PmTmCl₃ (#12) was studied in r²SCAN+rVV10, where its hole mass (along b) equals 1.1 m_e, its hole mass (along a) equals 2.0 m_e and its hole mass (normal to the ab plane) equals 47 m_e. La₂Ni₃P₄ (#115) was studied in r2SCAN meta-GGA, where its absorption of a small sphere in water (400 to 700 nm) equals 15 μm²/μm³ and its absorption of a small sphere in water (700 to 1350 nm) equals 7.2 μm²/μm³. Within vdW-DF3-opt1, Sr₂MgI₆ (#12) is found to have a formation energy of -1.84 eV/atom. Ca4AuSb3 (P21/c) was studied in r2SCAN meta-GGA, where its density equals 4.60 g/cm³, its energy above competing phases equals 60 meV/atom and its cohesive energy equals 3.48 eV/atom. HfNbPtS₆ (#156) (-4.5% biaxial strain in the (0001) plane) was studied in r²SCAN+D3(BJ), where its computed band gap equals 0.00 eV. Within HSE06 hybrid DFT, the (0001) surface plane of Ba₃V₂Se₈ (#166) (outermost layer Ba, subsurface 3 Se, from the bulk band edges) is found to have a surface electron affinity of 2.67 eV. Within r2SCAN meta-GGA, the (101̄1) surface plane of Hf₂Ni₃Si (#166) (no spin) is found to have a surface energy of 2.22 J/m2. In₃GeO₆ (#36) was studied in HSE06+SOC, where its undoped conductivity over relaxation time (a, 300 K) equals 180 ×10¹⁸ per Ω m s, its undoped conductivity over relaxation time (a, 600 K) equals 180 ×10¹⁸ per Ω m s, its undoped conductivity over relaxation time (a, 900 K) equals 180 ×10¹⁸ per Ω m s, its undoped conductivity over relaxation time (b, 300 K) equals 200 ×10¹⁸ per Ω m s, its undoped conductivity over relaxation time (b, 600 K) equals 200 ×10¹⁸ per Ω m s and its undoped conductivity over relaxation time (b, 900 K) equals 200 ×10¹⁸ per Ω m s. Within DFT (PBEsol), Hf₂Au₃Zn (#99) is found to have a lowest optical phonon at the zone centre (negative if imaginary) of 56.22 cm⁻¹. Within r2SCAN meta-GGA, the (100) surface plane of Sr₂CeO₄ (#55) (outermost layer O, subsurface O and Sr) is found to have an outer atoms move out from slab middle (O) of -0.28 Å. Within r2SCAN meta-GGA, the (100) surface plane of K₂Hf₃O₆(O₂) (#11) is found to have a surface energy of 0.28 J/m2. In the lab, Li2S (Fm-3m) shows a volume of 15.62 Å³/atom (diffraction). Within HSE06 hybrid DFT, antifluorite Li₂S is found to have a volume of 15.2 Å³/atom.